Within r²SCAN+rVV10, PuPa2Ca3As6 in C2/m is found to have a site moments (Pa) of 0.34 μB and a site moments (Pu) of 4.83 μB.
Ni3Co in Imm2 was studied in DFT (r2SCAN), where its site moments (Co) equals 2.03 μB. In experiments on Ni3Co (alloy, Fm-3m), the ordered moment is 1.9 μB (for Co, neutron diffuse scattering).
Within r²SCAN+U, ULi2Br6 in C2/m is found to have a site moments (U) of 1.97 μB.
Within DFT (r2SCAN), AlCoFeGe in P4mm is found to have a site moments (Fe) of -0.21 μB and a site moments (Co) of 0.67 μB.
Pd6Mn5Ge in C2/m was studied in DFT (r2SCAN), where its site moments (Ge) equals -0.05 μB.
Within r²SCAN+rVV10, Np3LaRb4Se8 in R-3m is found to have a site moments (Np) of 3.76 μB.
juangodoyite Na2CuC2O6 in P21/c was studied in DFT (r2SCAN), where its site moments (Cu) equals 0.66 μB.
Within r²SCAN+rVV10, Cr2ZrTe4 in C2/m is found to have a site moments (Cr) of 3.52 μB and a site moments (Zr) of 0.43 μB.
VFe2Pt2 in C2/m was studied in DFT (r2SCAN), where its site moments (V) equals -1.79 μB, its site moments (Fe) equals 3.15 μB and its site moments (Pt) equals 0.23 μB.
VCrInCl6 in P312 was studied in r²SCAN+U+rVV10, where its site moments (Cr) equals 2.83 μB and its site moments (V) equals 2.45 μB.
IrPd4Pt4 in I4/mmm was studied in DFT (r2SCAN), where its site moments (Ir) equals 0.87 μB, its site moments (Pd) equals 0.42 μB and its site moments (Pt) equals 0.39 μB.
C12H24CoN18O10 in P-1 was studied in r²SCAN+rVV10, where its site moments (Co) equals 2.60 μB.
PdMnTe6 in R-3 was studied in r²SCAN+rVV10, where its site moments (Mn) equals 3.19 μB and its site moments (Te) equals -0.07 μB.
Within r²SCAN+rVV10, AmCl3·6H2O in P2/c is found to have a site moments (Am) of 5.53 μB.
Within DFT (r2SCAN), Pt6Ni3LaCa2 in R-3m is found to have a site moments (La) of -0.04 μB and a site moments (Pt) of 0.09 μB.
Within r²SCAN+rVV10, NpTl4S4 in C2/m is found to have a site moments (Np) of 2.94 μB.
Fe8Ir in I4/mmm was studied in DFT (r2SCAN), where its site moments (Ir) equals 0.68 μB.
Within r²SCAN+U, WYCa2O6 in P21/c is found to have a site moments (W) of 0.44 μB.
IrFe2Ti in F-43m was studied in DFT (r2SCAN), where its site moments (Ti) equals -0.48 μB and its site moments (Ir) equals 0.50 μB.